| formula | unit-cell volume, measured |
|---|---|
| FeS2 (pyrite, Pa-3, Z = 4) | 159 Å³, or 13.25 Å³ per atom |
| KNO3 (calcite type, R-3c, hexagonal axes, Z = 6, 401 K) | 491 Å³, or 16.37 Å³ per atom |
| KBa4Bi3O (I4/mcm, Z = 4, 293 K, diffraction) | 1340 Å³, or 37.22 Å³ per atom |
| In (I4/mmm, 2 atoms per cell, diffraction) | 50.98 Å³, or 25.49 Å³ per atom |
| ZrPbO3 (Pbam, 40 atoms per cell, 300 K, diffraction) | 570.2 Å³, or 14.25 Å³ per atom |
| Mg3La (BiF3 type, Fm-3m, 16 atoms per cell) | 420.9 Å³, or 26.30 Å³ per atom |
| Ba2CdAs2 (Cmc21, 20 atoms per cell, 150 K, diffraction) | 643.6 Å³, or 32.18 Å³ per atom |
| SrY2Si3O10 (P-1, Z = 2, diffraction) | 410.4 Å³, or 12.83 Å³ per atom |
| PdSb (NiAs type, P63/mmc, 4 atoms per cell, 298 K) | 80.55 Å³, or 20.14 Å³ per atom |
| ThSn3 (Pm-3m, Z = 1, diffraction) | 105.3 Å³, or 26.31 Å³ per atom |
| H3OF (Pnma, Z = 4, diffraction) | 160.5 Å³, or 8.03 Å³ per atom |
| Ca19Ag8N7 (Fm-3m, 136 atoms per cell, diffraction) | 3205 Å³, or 23.57 Å³ per atom |
| SiC (6H, P63mc, 12 atoms per cell, 298 K) | 124.7 Å³, or 10.39 Å³ per atom |
| GdCo2 (Fd-3m, Z = 8) | 385.8 Å³, or 16.08 Å³ per atom |
| HC (Pbca, 48 atoms per cell, 150 K, diffraction) | 494.3 Å³, or 10.30 Å³ per atom |
| Ni2Al3 (D5_13, P-3m1, 5 atoms per cell) | 68.78 Å³, or 13.76 Å³ per atom |
| PH6C5NO3 (Pna21, Z = 4, 295 K, diffraction) | 644.7 Å³, or 10.07 Å³ per atom |
| Ni3S4 (spinel, Fd-3m, Z = 8) | 850.9 Å³, or 15.19 Å³ per atom |
| NaSm2IrO6 (P21/c, 20 atoms per cell, 294 K, diffraction) | 253.3 Å³, or 12.66 Å³ per atom |
| K2Zn(CN)4 (spinel, Fd-3m, Z = 8) | 1984 Å³, or 22.54 Å³ per atom |
| Al2MnO4 (spinel, Fd-3m, Z = 8) | 567.7 Å³, or 10.14 Å³ per atom |
| KCr(SO4)2 (P-3, 12 atoms per cell, 1.4 K, neutron powder diffraction) | 155.5 Å³, or 12.96 Å³ per atom |
| Ca2FeP2H8O12 (P-1, Z = 1, diffraction) | 235.1 Å³, or 9.40 Å³ per atom |
| BaB8O13 (P4122, Z = 4, diffraction) | 967.2 Å³, or 10.99 Å³ per atom |